First-principles data

r2SCAN with HSE06 band edges predicts that a N(O) center in rhombohedral Ba2SrWO6 (R-3, #148) has a FWHM at 300 K of the luminescence from electron capture by a centre of charge 0 of 0.76 eV. r2SCAN-L gives rhombohedral ordered Cd0.25Zn0.75Se (R3m, #160) ((11-20) biaxial strain, ε = -1.2%) a calculated band gap of 1.15 eV. Measurements on Cd0.25Zn0.75Se (alloy, F-43m) find a band gap of 2.46 eV (film, 15 K, photoluminescence). r2SCAN+rVV10 predicts that K2BeTe2 (Ibam) has an E_f of -0.97 eV per atom. r2SCAN+rVV10 with HSE06 band edges predicts that a Va(Ga) center in triclinic GaSe2 (P1, #1) (site 1a: 0 0 0) (remark: further charges may be stable) has a FWHM at 300 K of the luminescence from electron capture by a centre of charge -1 of 0.26 eV. r2SCAN meta-GGA predicts that hexagonal Ba5Ga2Al3Pb (P-6m2, #187) has an E_f of -0.53 eV per atom. DFT (PBEsol) gives Pb substituting for Ga in PuGa3 (P63/mmc) (1 in 18) (remark: not the ground state) a lattice parameter a of 6.189 Å, a c-axis length of 4.595 Å, a mean dopant-site bond length (CN = 12) of 3.049 Å and an atomic volume change ΔΩ/Ω0 of 2.744 %. HSE06 hybrid DFT predicts that the N(O)-In(Sn) associate in rutile tin(IV) oxide (remark: at or just beyond a band edge in HSE06) has a trap level Et − Ev (1-/2-) of 3.15 eV and a trap depth Ec − Et (1-/2-) of -0.31 eV. DFT (PBEsol) predicts that monoclinic Cr3WB4 (Pc, #7) ((001) biaxial strain, ε = -1.2%) has a mean density of states in a window of roughly ±0.4 eV centred on EF of 0.564 states/eV per atom, an E(ε) − E(0) of 5.478 meV per atom and an average in-plane normal stress (+ tensile, − compressive) of -8.338 GPa.